Calculated properties

DFT (r2SCAN) run on tetragonal CaF2 (P4_2/mnm) finished: bulk modulus B_0 = 71 GPa [measured: CaF2 (Fm-3m): bulk modulus = 82.74 GPa]
r²SCAN+rVV10 run on GeSeS (P21/c) finished: bulk modulus B_0 = 18 GPa
DFT (r2SCAN) run on tetragonal PdNiMg2 (P4/mmm) finished: bulk modulus B_0 = 102 GPa
DFT (r2SCAN) run on tetragonal Cu3Ni (I4/mmm) finished: bulk modulus B_0 = 180 GPa
DFT (PBEsol) run on rhombohedral BaTiO3 (R3m), at 15 GPa finished: bulk modulus B_0 = 244 GPa [measured: BaTiO3 (rhombohedral perovskite, R3m): bulk modulus = 124 GPa (175 K, high-pressure neutron powder diffraction)]
r²SCAN+rVV10 run on In2GaF5 (I4mm) finished: bulk modulus B_0 = 16 GPa
DFT (r2SCAN) run on tetragonal Zn3Pd4Mg (P4/mmm) finished: bulk modulus B_0 = 143 GPa
DFT (r2SCAN) run on tetragonal Ni4YB2 (P4_2/mnm) finished: bulk modulus B_0 = 202 GPa